DFT results

r2SCAN run on Al1 Rh2 Zr2 (space group Immm) finished: EFG Vzz (Zr) = -1.44 ×10²¹ V/m², EFG asymmetry parameter η at the Zr site = 0.36, absolute value of the nuclear quadrupole coupling constant of zirconium = 6.11 MHz, frequency of the uppermost Zr NQR line = 1.79 MHz, EFG Vzz (Rh) = 11.5 ×10²¹ V/m², EFG asymmetry parameter η at the Rh site = 0.57
r2SCAN run on Sr2CaPt2 (space group P4/mbm) (remark: metallic, and in good metals electrons carry most of the heat) finished: B/G ratio = 1.92, speed of longitudinal sound waves = 3.42 km s⁻¹, transverse speed of sound = 1.90 km s⁻¹, Debye-averaged speed of sound = 2.11 km s⁻¹, characteristic Debye temperature Θ = 209 K, theoretical minimum κL = 0.44 W/m-K
HSE06 run on NiAu5 (space group Cmmm) finished: minimum optical phonon frequency ω_min at the Γ point (imaginary modes negative) = 70.58 cm^-1
r²SCAN+SOC run on Sr2YPaAs4 (space group P2/m) finished: r²SCAN bandgap including SOC = 0.58 eV
r2SCAN run on La1 Nb1 O4 (space group P2/c) finished: mean atomic volume = 13.8 Å³ per atom [expt.: La1 Nb1 O4 (C2/c): volume 13.85 Å³/atom (diffraction)]
r2SCAN run on trirutile CoSb2O6 finished: formation energy per atom = -1.52 eV atom⁻¹
HSE06 run on amorphous In2O3, Ge at the In position (GeIn), mean across sites (remark: this method failed its lab check; a learned potential made the glass; only 1 of 6 sites gave a value) finished: effective correlation energy U for charge state 0 = -1.17 eV
AMSET, without screening, in r²SCAN with spin-orbit coupling run on wurtzite GaSb, temperature: 900, carriers: electrons, doping: 19 finished: n-type Seebeck coefficient S (10¹⁹ cm⁻³, 900 K, AMSET) = -216 uV/K
r2SCAN run on Cr1 Fe1 Rh6 (space group P4/mmm) finished: plasma frequency ωp = 5.43 eV, square root of the mean-square Fermi velocity = 4.39 ×10⁵ m/s, λ × ρ0 = 8.01 ×10⁻¹⁶ Ω m², minimum plasma frequency = 5.05 eV, maximum Drude plasma frequency = 5.61 eV, ρλ product along the best axis = 7.82 ×10⁻¹⁶ Ω m²
PBEsol run on Cr2 Pt9 Ti1 (space group P4/mmm) finished: transverse elastic wave velocity in the polycrystal = 2.500 km s⁻¹, Debye temperature (elastic) = 340.9 K
HSEsol run on L12 AgCu3 (space group Pm-3m) finished: Voigt–Reuss–Hill shear modulus = 46.88 GPa, Hill-averaged Young's modulus = 125.9 GPa, elastic stiffness coefficient c11 = 164.7 GPa, elastic stiffness coefficient c12 = 117.4 GPa, elastic stiffness coefficient c44 = 73.98 GPa, ν_VRH = 0.343
r2SCAN run on Si1 Sn5 (space group Pma2) finished: magnetic moment per atom = 0.00 μB per atom
r²SCAN+D3(BJ) run on Mo2 S8 V1 Zr1 (space group Imm2) finished: density of states within about 0.4 eV of the Fermi energy = 0.184 states/eV per atom, spin polarization near EF = 61.06 %, largest local spin magnetic moment μ_spin = 1.002 Bohr magnetons
r2SCAN run on Cr3 Cu2 S8 Ta1 (space group R-3m) finished: magnetic moment per atom = 0.00 μB per atom
r²SCAN+SOC run on P1 Si1 Zn1 (space group C2/m) (remark: The undoped crystal's own electrons and holes change the coefficient by 10 μV/K or more up to 10¹⁹ per cm³ at 300 K, up to 10²⁰ at 600 K and up to 10²⁰ at 900 K, and the second set's often at heavier doping and lower temperature too. Those values, of which some even have their sign reversed, hang on the overlap, and on giving electrons and holes the same relaxation time. r2SCAN can close a real gap. HSE06 gives these bands a gap of 0.37 eV) finished: Seebeck coefficient along the most conductive principal axis at 600 K without doping = -12 uV/K, Seebeck coefficient along the most conductive principal axis at 900 K without doping = -31 uV/K, intrinsic Seebeck coefficient along the second most conductive axis at room temperature = -40 uV/K, intrinsic Seebeck coefficient along the second most conductive axis at 600 K = -31 uV/K, intrinsic Seebeck coefficient along the second most conductive axis at 900 K = -26 uV/K
r²SCAN+rVV10 run on Au1 I4 K1 (space group P21/c) finished: C11 = 18.8 GPa, C12 = 12.2 GPa, C13 = 9.5 GPa, C22 = 24.1 GPa, C23 = 11.2 GPa, C33 = 28.7 GPa
r2SCAN run on NbNiIn (space group F-43m) finished: formation energy per atom = -0.18 eV atom⁻¹
r²SCAN+rVV10 run on sulvanite-type Cu3NbSe4 finished: electron Fröhlich coupling constant α = 0.11, large electron polaron binding energy = 3.7 meV, electron large-polaron effective mass = 1.071 m_0, dimensionless Fröhlich parameter α (holes) = 0.090, hole Fröhlich polaron binding energy E_pol = 2.9 meV, m_pol* (large hole polaron) = 0.760 m_0
BEEF-vdW run on wolframite-type MgWO4 (space group P2/c) finished: elastic stiffness coefficient c33 = 265 GPa, elastic stiffness coefficient c44 = 58.4 GPa, elastic stiffness coefficient c66 = 31.6 GPa
r²SCAN and r²SCAN+rVV10 run on Ba1 Cd2 P2 (space group P-3m1) finished: static dielectric constant ε0 = 19.0
r2SCAN run on Ir2 Rh1 Zr1 (space group P4/mmm) finished: Fermi-level density of states g(EF) in the presence of SOC = 0.67 per eV per atom, spin-orbit-corrected cohesive energy E_coh = 6.69 eV atom⁻¹
r²SCAN+rVV10 run on YNi2 (111) on top of CdZnTe2 (100) [zincblende (110)] finished: shortest nearest-neighbor distance across the interface = 2.44 angstrom, interface dipole (ID) = -0.974 eV
r²SCAN with HSE06 band edges run on tetragonal scheelite BiVO4 (space group I41/a), O vacancy, in the growth that favours it most (remark: further charges may be stable) finished: midgap formation energy = -0.48 eV
r2SCAN run on Cu1 In1 S1 Se1 (space group Cc) finished: C11 = 106 GPa, C12 = 36.7 GPa, C13 = 57.3 GPa, C22 = 106 GPa, C23 = 57.4 GPa, C33 = 87.8 GPa